1. ZnSnSe₂, ultrathin sheet, +1.2% biaxial strain in its plane: DFT-LDA (remark: doubtful) EA 4.57 eV
2. InLiCs₂F₆ (space group #225): r2SCAN meta-GGA electron density-of-states effective mass 0.69 m₀, conduction-band effective DOS at 300 K 1.4e+19 per cm³, E_CB2 − E_CB1 2.95 eV, hole mass 5.0 m₀, mdh* 25 m₀, Nv at 300 K 3.2e+21 per cm³
3. K2IrBr6 (space group C2/m), neutral K vacancy, 36-atom cell: r2SCAN meta-GGA (remark: doubtful) total magnetic moment per cell 5 μB
4. Pd4Au3Al (space group I4/mmm), neutral Pd vacancy, 32-atom cell: rev-vdW-DF2 mean density of states in a window of roughly ±0.4 eV centred on EF 0.353 states/eV per atom
5. Mg2TiSiN4 (space group Pmn21): r2SCAN meta-GGA electron density-of-states effective mass 1.6 m₀, conduction-band effective DOS at 300 K 5.1e+19 per cm³, E_CB2 − E_CB1 0.15 eV, hole mass 1.7 m₀, mdh* 3.1 m₀, Nv at 300 K 1.4e+20 per cm³
6. Pd5ZnBi (space group P4/mmm), +1% biaxial strain in the (001) plane: r2SCAN meta-GGA computed energy band gap 0.00 eV
7. NbTl₃Se₂S₂ (space group #42): r²SCAN+rVV10 shifted to the HSE06 gap static refractive index n(0) 2.77, high-frequency relative permittivity 7.68, index of refraction at 589 nm 3.10, birefringence in the long-wavelength limit 0.017, birefringence at 589 nm 0.059, direct absorption onset at α = 1 μm⁻¹ 2.55 eV
8. beta-cadmium(II) oxalate: HSE06 hybrid DFT computed Eg^dir 5.21 eV, computed band gap with SOC 5.13 eV
9. HfInPSe₆ (space group #14): r²SCAN+rVV10 magnetization M 0.00 μB per atom
10. CaSrNBr (space group #166): DFT (PBEsol) (remark: doubtful) directionally averaged hole effective mass (harmonic mean) 2.260 m₀
11. Y2HfP3 (space group I4/mmm): MACE-MPA-0 (machine-learned potential) lowest zone-center optical phonon frequency (negative if imaginary) 77.20 cm-1
12. NpNa₂RbBr₆ (space group #146): r²SCAN+rVV10 shifted to the HSE06 gap refractive index perpendicular to the c axis at 589 nm 1.71, n (E ∥ c, λ = 589 nm) 1.72
13. CsCl-type RhHo: r²SCAN+D4 average volume per atom 19.1 Å^3/atom [observed: volume = 19.26 Å³/atom (diffraction)]
14. ZnNiNa₂O₄ (space group #10), -2.4% uniaxial strain along [100]: r2SCAN meta-GGA lowest zone-center optical phonon frequency (negative if imaginary) 157.3 cm-1
15. Ni₆Rh₃V₂Ta (space group #12): MACE-MPA-0 (machine-learned potential) average volume per atom 12.7 Å^3/atom
16. Fm-3m Pd(111) on R-3c TeO3(0001): r²SCAN+rVV10 (remark: this method failed a lab check: work of separation) separation work 2.73 J m-2
17. ordered W₀.₆₂₅Mo₀.₃₇₅ (space group #6): MACE-MPA-0 (machine-learned potential) lowest zone-center optical phonon frequency (negative if imaginary) 72.90 cm-1
18. Ga₄Sr₃O₉ (space group #2), Ga 2p core level, reference: gallium, in space group 64: r2SCAN meta-GGA binding energy relative to the valence band maximum 1115.10 eV, chemical shift of the core level -1.30 eV, core-level binding energy shift due to initial-state effects -3.60 eV, final-state contribution to the core-level shift 2.29 eV
19. EuMnI4 (space group P2/m): r²SCAN+U+rVV10 largest sphere-integrated spin magnetisation 6.91 μB
20. 1L-LaOI/1L-Bi₂Se₃: r²SCAN+rVV10 with HSE06 band edges CBO (LaOI relative to Bi₂Se₃) 2.90 eV
21. In₂Fe₃La₁₂ (space group #139): r2SCAN meta-GGA electric field gradient Vzz at In -7.02 ×10²¹ V/m², indium electric field gradient (EFG) asymmetry parameter 0.60, magnitude of the In quadrupole coupling constant 131 MHz, highest-frequency In NQR line 21.2 MHz
22. In₃CuSc₃Si₂ (space group #189): r2SCAN meta-GGA Fermi-level density of states 0.47 per eV per atom
23. AlZn₂CuSe₄ (space group #121), at 300 K: r2SCAN meta-GGA percentage ratio of third-order to harmonic forces under classical thermal sampling 21, percentage contribution of four-phonon processes to the scattering of heat-carrying phonons 14, Wigner coherence term as a percentage of total κL 2
24. Rh₂La₂Ge (space group #15): r2SCAN meta-GGA plasma energy ħω_p 2.49 eV, root mean square (RMS) electron velocity on the Fermi surface 2.76 ×10⁵ m/s, product of resistivity and mean free path 23.7 ×10⁻¹⁶ Ω m², smallest principal plasma frequency 2.28 eV, largest intraband plasma frequency 2.83 eV, resistivity × MFP along the best axis 18.5 ×10⁻¹⁶ Ω m²
25. Y₄CaON₄ (space group #87): r2SCAN meta-GGA magnetization M 0.00 μB per atom
26. K₂N₂O₅ (space group #2), (11-1) slab: G0W0@r²SCAN, with the vacuum from r²SCAN (remark: about 0.7 eV less on a face of like energy) surface G₀W₀ ionization energy (IE) of the lowest-energy facet 8.04 eV, surface electron affinity χ at the G_0W_0 level 0.78 eV
27. BaCaMg10 (space group Pmmm): r2SCAN meta-GGA CIELAB lightness 89, a* 1, b* 1, CIELAB chroma 1
28. calcium indium sulfide (CaIn₂S₄) (space group #66), point defect Li_Ca: r²SCAN with HSE06 band edges (remark: further charges may be stable) photoluminescence linewidth at 300 K for recombination of a conduction-band electron with the defect in charge state 0 0.48 eV
29. PtCa₆Te₂ (space group #189): r²SCAN+rVV10 electron occupation of the 5d subshell per platinum atom 9.4, normalized first moment of the occupied Pt 5d projected density of states about EF -3.09 eV, electron occupation of the 5s subshell per tellurium atom 1.9, normalized first moment of the occupied Te 5s projected density of states about EF -12.46 eV, electron occupation of the 5p subshell per tellurium atom 5.3, normalized first moment of the occupied Te 5p projected density of states about EF -4.15 eV
30. CuYP₂ (space group #119): TM mean density of states in a window of roughly ±0.2 eV centred on EF 0.246 states/eV per atom
31. Ti₂Si (space group #140): DFT (PBEsol) average volume per atom 15.1 Å^3/atom
32. GaBNSb (space group #35), on the lattice of GaBNAs: rVV10 average nearest-neighbour interatomic distance 1.673 Å, Sb-site bond length averaged over the 2 nearest neighbours 2.052 Å